Simulation summary

Within DFT (PBEsol), PtTi2SiGe [Immm] is found to have a G_VRH of 93.18 GPa, a Young's modulus (Voigt–Reuss–Hill average) of 236.8 GPa, a highest zone-center phonon frequency of the computed cell of 481.9 cm^-1, an E − E(Pmc21 ordering) of -3.080 meV atom⁻¹, a Hill-averaged Poisson ratio of 0.271 and a longitudinal wave velocity of the polycrystalline aggregate of 5.838 km/s.

Within DFT (r2SCAN), AuNa2RbO2 [Pnnm] is found to have an electric field gradient (EFG) V_zz at rubidium nuclei of 8.02 ×10²¹ V/m², a η_Q(Rb) of 0.28, a magnitude of C_Q(Rb) of 25.9 MHz, a highest Rb NQR frequency of 13.1 MHz, an electric field gradient (EFG) V_zz at sodium nuclei of 2.77 ×10²¹ V/m² and a η_Q(Na) of 0.19.

A random solid solution of Ba2Ta3.5Nb11.5O32 [R-3] was studied in DFT (r2SCAN), where its volume per atom equals 13 Å³/atom.

Bi2O3 [Pc] was studied in the learned potential PET-MAD, at its own relaxed structure and not DFT's, where its MLIP-relaxed volume equals 17.42 Å³/atom, its MLFF-predicted E_form after MLFF relaxation equals -1.208 eV atom⁻¹ and its ML-potential decomposition energy (negative if stable, all structures relaxed with the same potential) equals 75 meV atom⁻¹. Measurements on Bi2O3 (P-421c) find a volume of 16.88 Å³/atom (diffraction). Measurements on Bi2O3 (P21/c) find a formation enthalpy of -571 kJ/mol (298 K).

Ga3InP2Sb2 [R3m] was studied in DFT (r2SCAN), where its lowest optical phonon frequency at Γ (imaginary shown as negative) equals 31.75 cm^-1.

Within r²SCAN with HSE06 band edges, a K contact to InGaAs2 (001) (remark: this method failed a lab check: a barrier's change between two contacts on one III–V crystal; this method failed a lab check: a barrier's change between two nitrides or other such compounds on Si or Ge) is found to have an electron injection barrier of -0.19 eV and a hole injection barrier of 0.71 eV.

Within DFT (PBEsol), Sc4Sb2BiP [P-3m1] is found to have a C33 of 120.1 GPa, a C44 of 66.38 GPa, a Hill-averaged Poisson ratio of 0.278, a longitudinal wave velocity of the polycrystalline aggregate of 4.703 km/s, a polycrystalline shear wave velocity of 2.608 km/s and a θ_D^el of 302.9 K.

Zr4AmLa3O14 [R-3m] was studied in DFT (r2SCAN), where its valence-band effective DOS at 300 K equals 1.1e+21 cm⁻³, its splitting between the top valence band and the next same-spin band equals 0.18 eV and its splitting between the highest spin-up and highest spin-down valence states equals 1.89 eV.

Within DFT (r2SCAN), Sn-119 Moessbauer spectrometry of Sn2AlY2 [P4/mbm] is found to have a Sn isomer shift relative to CaSnO3 or SnO2 of 1.85 mm/s, a ΔE_Q(Sn) of 1.36 mm/s, an electric field gradient (EFG) V_zz at tin nuclei of -16.0 ×10²¹ V/m² and a η_Q(Sn) of 0.38.

C4H4Mo2N2O6 [Pbca] was studied in r²SCAN+rVV10, where its computed minimum direct energy gap equals 1.29 eV.

Ba4ZnO [Cmcm] was studied in DFT (r2SCAN), where its DOS at E_F equals 0.57 per eV per atom.

PdUGe [Pnma] was studied in DFT (r2SCAN), where its volume per atom equals 20 Å³/atom.